Computed values

r2SCAN+rVV10 gives C20H14Cl6Hg3N4 [P-1] a V/N of 13.2 Å^3/atom. As measured, it has a volume of 13.84 Å³/atom (293 K, diffraction). HSE06 gives RbEuMnO3 [Cmcm] a magnitude of the largest Eu magnetic moment within atomic spheres of 5.94 μ_B and a magnitude of the largest Mn magnetic moment within atomic spheres of 3.79 μ_B. r2SCAN+rVV10 predicts that Ca3MgTe4 [Pm-3m] has a V/N of 30.6 Å^3/atom. HSE06 + spin-orbit coupling predicts that electrons in Ta2NbO7F [Cmmm] has a Seebeck coefficient α for a doping density of 1e+18/cm³ at 600 K of -586 μV K⁻¹, a Seebeck coefficient α for a doping density of 1e+19/cm³ at 600 K of -391 μV K⁻¹, a Seebeck coefficient α for a doping density of 1e+20/cm³ at 600 K of -211 μV K⁻¹ and a Seebeck coefficient α for a doping density of 1e+21/cm³ at 600 K of -61 μV K⁻¹. r2SCAN+rVV10 shifted to the HSE06 gap gives SnSrCl4 [I-4m2] a RI at 589 nm (polarization ⊥ c) of 2.15 and a c-axis refractive index at 589 nm of 1.88. r2SCAN predicts that Al3Co2Rh [P4/mmm] has an a of 2.896 Å, a c of 8.576 Å, a density of 6.967 g/cm³, a nearest-neighbor distance averaged over all atoms of 2.480 Å and a mean interatomic distance between rhodium and its 14 nearest neighbouring atoms of 2.705 Å. r2SCAN gives Y6GeSe2S3 [C2/m] an Im ε_inter at ħω = 0.5 eV of 63, an Im ε_inter at ħω = 0.75 eV of 22, an Im ε_inter at ħω = 1 eV of 8.0, an Im ε_inter at ħω = 1.25 eV of 3.9, an Im ε_inter at ħω = 1.5 eV of 2.6 and an Im ε_inter at ħω = 2 eV of 3.1. r2SCAN+rVV10 predicts that TaBa2As3 [Cmcm] has an avg. Im ε_inter for λ from 800 to 2500 nm of 4.3. r2SCAN+rVV10 gives C17H12F4O [P-1] an E_hull of 318 meV/atom, a crystal binding energy relative to isolated atoms of 5.10 eV atom⁻¹ and a density of 1.56 g/cm³. r2SCAN and HSE06 gives wurtz-kesterite FeAg2SiS4 (remark: signs depend on the cell's orientation) a d31 coefficient of 1.3 pC/N, a d32 coefficient of -1.3 pC/N, a d33 coefficient of -0.5 pC/N and a d35 coefficient of 9.1 pC/N. PBEsol predicts that AlInCaCl2F4 [C2] has a formation energy from the elements of -2.73 eV atom⁻¹. vdW-DF-cx predicts that PtP2O2 [R-3m] has a formation energy from the elements of -0.16 eV atom⁻¹. r2SCAN gives a (111)-oriented FeSi-type AlPt surface (top layer 3 Al, then 3 Pt) a workfunction of 4.46 eV. r2SCAN gives Al4FeMn [P4/mmm] a formation energy from the elements of -0.23 eV atom⁻¹. r2SCAN gives CuAu-ordered copper aluminum diselenide a V/N of 21.5 Å^3/atom. Experiment gives CuAlSe2 (I-42d) a volume of 21.54 Å³/atom (diffraction). r2SCAN+U gives Na3WF8 [C2/c] a total magnetic moment per atom of 0.08 μ_B/atom.